Calculated properties

| compound | symmetry | system | method | remark | result | expt. |
|---|---|---|---|---|---|---|
| BaSrMg4Sb4 | C2/m | - | LDA | doubtful: it includes the strain energy of another functional's geometry | mixing energy relative to BaMg<sub>2</sub>Sb<sub>2</sub> and SrMg<sub>2</sub>Sb<sub>2</sub> in the P-3m1 structure 4.534 meV/atom | - |
| Cu3Au-type ZrIr<sub>3</sub> | - | - | GGA-PBE | - | cell volume per atom 15.7 Å³/atom | volume = 15.29 Å³/atom (diffraction) |
| CsTl(NO<sub>3</sub>)<sub>2</sub> | No. 160 | gap: HSE06, wavelength: 589, thickness: 500 | r²SCAN | - | computed Kane parameter E<sub>p</sub> for the transition across the lowest direct bandgap 0.00 eV | - |
| Re<sub>3</sub>OsN | No. 164 | - | r²SCAN | - | cell volume per atom 12.6 Å³/atom | - |
| TaO<sub>2</sub>(CNO) | No. 12 | - | r2SCAN+rVV10 | - | ρ 4.85 g cm⁻³; energy above the lowest-energy combination of other phases 731 meV/atom; cohesive energy E<sub>c</sub> 6.18 eV atom⁻¹ | - |
| body-centered cubic K | - | at 1 GPa | GGA-PBEsol | - | lattice constant a 4.899 angstrom; ρ 1.105 g cm⁻³; avg. NN distance r<sub>NN</sub> 4.242 angstrom; minimum first-shell distance around K 4.242 angstrom; longest K bond length in the first coordination shell 4.242 angstrom; (V − V<sub>0</sub>)/V<sub>0</sub> -17.21 % | K (bcc, Im-3m) at ambient pressure: a = 5.24 Å; K (cubic, Im-3m) at ambient pressure: density = 0.86 g/cm³ (293 K) |
| Sr<sub>6</sub>Y<sub>2</sub>NiPt | No. 38 | - | r²SCAN | - | net magnetization 0.00 μ_B/atom | - |
| face-centered cubic Re | - | - | MS2 | - | cell volume per atom 14.5 Å³/atom | Re (P63/mmc): volume = 14.71 Å³/atom (diffraction) |